DFT results

| crystal | symmetry | system | method | remark | result | lab value |
|---|---|---|---|---|---|---|
| bismuth sulfide (100) deposited on strontium bromide (001) | - | - | r2SCAN+rVV10 | - | work of separation (WoS) 0.43 J/m2; minimum atom–atom distance between film and substrate 3.06 Å; interface dipole (ID) -0.36 eV | - |
| As2Fe | Pnnm, No. 58 | missing Fe atom, in the growth regime where the defect forms most readily | r2SCAN with HSE06 band edges | - | E_form at the VBM (q = +1) 1.50 eV; E_form at the VBM (q = 0) 1.90 eV | - |
| AuPt4Y | F-43m, No. 216 | - | PBEsol + spin-orbit coupling | - | Δ_SC 0.30 meV; relative width of the superconducting gap distribution 31 %; London magnetic penetration depth 59 nm; superconducting coherence length 190 nm; phonon-enhanced Sommerfeld coefficient 15 mJ/(K² mol of formula units); N_↑(E_F) + N_↓(E_F) 0.61 per eV per atom | - |
| Cl6Cs2CuMn | I4/mmm, No. 139 | neutral missing Cs atom, cell size N_atoms = 30 | DFT (PBEsol) | - | total magnetic moment per cell 11 Bohr magnetons; maximum site-projected spin moment 3.637 Bohr magnetons | - |
| At6LuY | Amm2, No. 38 | - | r2SCAN+D3(BJ) | - | V/N 42 Å^3/atom | - |
| α-O7Si2Tb2 | - | - | r2SCAN meta-GGA | - | V/N 12 Å^3/atom | volume = 12.14 Å³/atom (diffraction) |
| Li2Na2NiO6Te | C2, No. 5 | - | r2SCAN+U | - | ΔE_hull 30 meV/atom; calculated density 4.55 g/cm^3; energy of formation including the spin-orbit interaction -1.765 eV/atom | - |
| Ca3GaSn12 | P4/mmm, No. 123 | - | r2SCAN meta-GGA | - | width of the photon-energy range with hyperbolic dispersion 0.00 eV; mean imaginary dielectric constant ε₂ due to interband transitions at wavelengths of 800 to 2500 nm 116 | - |
| ScRuB4 | Pbam | - | r2SCAN meta-GGA | - | formation energy -0.7 eV/atom | - |
| LaN2OTa | Fmmm, No. 69 | CB electrons | r2SCAN + spin-orbit coupling | The undoped crystal's own electrons and holes change the coefficient by 10 μV/K or more up to 10¹⁸ per cm³ at 900 K, and the second set's often at heavier doping and lower temperature too. Those values hang on the gap, and on giving electrons and holes the same relaxation time. r2SCAN usually makes a gap too narrow. HSE06 gives these bands a gap of 1.60 eV | maximum S²σ/τ at 300 K 20 ×10¹⁰ W/(m K² s); maximum S²σ/τ at 600 K 45 ×10¹⁰ W/(m K² s); maximum S²σ/τ at 900 K 74 ×10¹⁰ W/(m K² s) | - |
| Cr4ScTa | F-43m, No. 216 | - | r2SCAN meta-GGA | - | absorptive part of the interband relative permittivity at 0.5 eV 28; absorptive part of the interband relative permittivity at 0.75 eV 48; absorptive part of the interband relative permittivity at 1 eV 43; absorptive part of the interband relative permittivity at 1.25 eV 45; absorptive part of the interband relative permittivity at 1.5 eV 50; absorptive part of the interband relative permittivity at 2 eV 39 | - |
| F4O4P3Sb | P1, No. 1 | - | vdW-DF3-opt1 | - | V/N 16 Å^3/atom | - |
| HfO8Zr3 | P1, No. 1 | - | r2SCAN meta-GGA | - | Fröhlich coupling constant α for holes 3.29; hole polaron stabilization energy 268 meV; mean energy of the longitudinal polar phonons 78 meV | - |
| Ag3AuBa2Zn4 | P-4m2, No. 115 | - | r2SCAN meta-GGA | - | density of states at the Fermi level with spin-orbit coupling 0.42 per eV per atom | - |
| AgS8Sc5 | F-43m, No. 216 | -0.5% biaxial strain parallel to (111) | HSE06 hybrid DFT | - | unit-cell edge length a 10.72 Å; calculated density 3.176 g/cm^3; avg. NN distance r_NN 2.496 Å; smallest first-neighbour distance of scandium 2.466 Å; largest Sc–ligand distance in the first coordination shell 2.660 Å; (111) out-of-plane strain 0.470 % | - |
| antifluorite Li2O | - | Cd substituting for Li, 3.85% Cd-doped | revM11 | - | total magnetic moment per cell 1 Bohr magnetons; maximum site-projected spin moment 0.251 Bohr magnetons | - |
| Ba4SrIn5Sn | P-6m2 | 119Sn Mössbauer spectrum | r2SCAN meta-GGA | - | tin isomer shift referenced to SnO2 or CaSnO3 1.98 mm/s; Sn quadrupole splitting 0.34 mm/s; V_zz(Sn) -4.15 ×10²¹ V/m²; asymmetry parameter η of the Sn EFG tensor 0.00 | - |
| Ge4Se3Te | R3m, No. 160 | - | HSE06 + spin-orbit coupling | - | thermoelectric power of the undoped crystal at 300 K -58 uV/K; thermoelectric power of the undoped crystal at 600 K -31 uV/K; thermoelectric power of the undoped crystal at 900 K -17 uV/K | - |
| (01-18)-oriented Al4MnNi3 surface | R-3m, No. 166 | - | r2SCAN meta-GGA | - | work function φ 4.7 eV | - |
| O24Os4Sr11 | C2/c, No. 15 | - | r2SCAN shifted to the HSE06 gap | - | 589 nm refractive index along an indicatrix axis inclined at 3° to a 2.09; refractive index along the b axis at 589 nm 2.29; principal refractive index at 589 nm (axis nearly normal to the ab plane) 2.37 | - |
| YNi2As2 | I4/mmm | - | r2SCAN meta-GGA | - | bulk modulus B 126 GPa | - |
| Bi2CmO4At | P4/mmm, No. 123 | - | r2SCAN meta-GGA | - | ΔE_hull 0.0 meV/atom; calculated density 9.94 g/cm^3; net magnetisation 0.00 μB per formula unit; energy of formation including the spin-orbit interaction -1.796 eV/atom | - |
| Y3Pt4Ga7 | C2/m | - | r2SCAN meta-GGA | - | absorptive part of the interband relative permittivity at 0.5 eV 82; absorptive part of the interband relative permittivity at 0.75 eV 60; absorptive part of the interband relative permittivity at 1 eV 46; absorptive part of the interband relative permittivity at 1.25 eV 38; absorptive part of the interband relative permittivity at 1.5 eV 30; absorptive part of the interband relative permittivity at 2 eV 19 | - |
| NbCu3Po4 | P-43m | - | HSE06 hybrid DFT | - | calculated bandgap 1.2 eV | - |
| BNa3P2 | P21/c, No. 14 | Si substituting for B | r2SCAN with HSE06 band edges | - | luminescence band width at 300 K for capture of a hole by the defect with charge -1 0.46 eV | - |
| ZnCl2·3H2O | P-1, No. 2 | - | r2SCAN+rVV10 | - | calculated bandgap 5.0 eV | - |
| AlGaS2Te | Pmm2, No. 25 | superlattice with 2/2 periodicity | r2SCAN meta-GGA | - | strong-absorption onset (α = 10 μm⁻¹) 3.044 eV; optical reflectance for 589 nm light 20.63 %; optical constant n at 589 nm 2.664; optical constant k at λ = 589 nm 0.000; optical constant n at 193 nm 2.229; optical constant k at λ = 193 nm 2.003 | - |
| bixbyite In2O3 | Ia-3 | La on In's site, site 24d at 0.28 0 0.25 | DD-RSH-CAM | - | (+1/0) defect level above the top of the valence band 1.24 eV; donor ionization energy (+1/0) 2.46 eV | - |
| AgAu4Pt | Cmmm, No. 65 | - | r2SCAN meta-GGA | - | Pt 5d orbital occupancy per atom 9.3; occupied Pt 5d band center relative to the Fermi level -2.34 eV; Ag 4d orbital occupancy per atom 9.8; occupied Ag 4d band center relative to the Fermi level -4.40 eV; Au 5d orbital occupancy per atom 9.8; occupied Au 5d band center relative to the Fermi level -4.17 eV | - |
| Br3La2O | C2/m, No. 12 | - | r2SCAN+rVV10 | - | calculated bandgap 1.1 eV | - |
| NaO6PuSr2 | P21/c, No. 14 | - | r2SCAN+U | - | magnetization M 0.1 Bohr magnetons per atom | - |
| Al5Ga5Zn2 | C2/m, No. 12 | - | r2SCAN meta-GGA | - | Al 3p orbital occupancy per atom 2.2; occupied Al 3p band center relative to the Fermi level -4.29 eV | - |